First-principles data

beta′-TiNi₂Al by PET-OMAD-S (machine-learned potential) => volume 12 Å³ per atom
orthorhombic WCoB [Pnma] by r2SCAN => density ρ 13.94 g cm⁻³, ΔE vs. competing phases -17 meV atom⁻¹, cohesive energy of the solid 6.65 eV per atom, Fermi-level density of states 0.20 per eV per atom; vs experiment: density = 13.69 g/cm³
L12 Pd3Sn [Pm-3m] by PBEsol => volume 16 Å³ per atom; vs experiment: volume = 15.61 Å³/atom (diffraction)
tetragonal PdV₄S₈ [I4̄m2] by r2SCAN => total magnetic moment per atom 0.0 μB/atom
monoclinic Ti₂SBr₄ [Cm] by r2SCAN+rVV10 => volume 25 Å³ per atom
LiBeP [P63/mmc] by HSE06 => volume 14 Å³ per atom; vs experiment: LiBeP (P4/nmm): volume = 13.15 Å³/atom (diffraction)
Ir2P [Fm-3m] by r2SCAN => ΔE vs. competing phases -61 meV atom⁻¹, Fermi-level density of states 0.25 per eV per atom
tetragonal YAu₂ [I4/mmm] by PBEsol => Debye temperature (elastic) 220.4 K
hexagonal InPd₂Sb [P6̄m2] by PET-MAD-S 1.6 (machine-learned potential) => C44 58.72 GPa, Poisson's ratio (Voigt–Reuss–Hill average) 0.417
layered LiRhO₂ by r2SCAN+rVV10 => density ρ 6.35 g cm⁻³, cohesive energy of the solid 4.74 eV per atom
tetragonal Pt₂Si [I4/mmm], +3% (001) biaxial strain by PBEsol (remark: without LO-TO splitting) => ω_max(Γ) 336 cm-1
PbSeO₃, freestanding sheet, biaxial strain ε_∥ = +1.5% by PBEsol => E_vac − E_CBM 2.3 eV
zinc blende AlAs, -0.75% (001) biaxial strain by PBE+D3(BJ) => strain-induced change in total energy 0.883 meV atom⁻¹, half-trace of the in-plane stress tensor (compression negative) -0.834 GPa
wurtzite AlN [P63mc], +4.5% biaxial strain in the (0001) plane by MEAM (force field) => strain-induced change in total energy 35.81 meV atom⁻¹, half-trace of the in-plane stress tensor (compression negative) 10.68 GPa
monoclinic AuBrCl₂ [C2/m] by rev-vdW-DF2 => formation energy -0.3 eV per atom
tetragonal UNpSe₅ [P4₂mc] by r2SCAN => calculated band gap E_g 0.0 eV
monoclinic CdAlGeN₃ [Cc] by HSEsol => volume 12 Å³ per atom
orthorhombic CsBiO₂ [Pma2] by r2SCAN+rVV10 => density ρ 6.26 g cm⁻³, ΔE vs. competing phases 75 meV atom⁻¹, cohesive energy of the solid 3.69 eV per atom
orthorhombic FeNiB₂ [Amm2] by AM05 => calculated band gap E_g 0.0 eV
Ca2TiReO6 [P21/m] by r2SCAN => total magnetic moment per atom 0.0 μB/atom
C15 HfZn2 [Fd-3m] by PBEsol => calculated band gap E_g 0.0 eV; vs experiment: band gap = 0 eV (cubic Laves, MgCu2 type, a metal, no gap)
orthorhombic MnZn [Pmma] by r2SCAN => maximum atomic magnetic moment μ_max 3.80 μ_B, magnetization 0.00 T, magnitude of the spin polarization at the Fermi level 0.0 %, magnetic energy difference ΔE = E_other − E_FM (lowest-energy other order) -33 meV per magnetic atom; vs experiment: Mn0.50Zn0.50 (alloy, β1, CsCl type, Pm-3m): ordered moment = 3.4 μB (for Mn, canted, total Mn moment, neutron diffraction)
rhombohedral ScAl₂InO₆ [R3] by HSE06 => calculated largest energy gap near the Fermi level 5.189 eV, calculated HOMO-LUMO gap 5.189 eV
InAlGaN3 [Pmm2], 2 + 2 superlattice by PBEsol+D3(BJ) (remark: doubtful: it includes the strain energy of another functional's geometry) => formation energy -0.7 eV per atom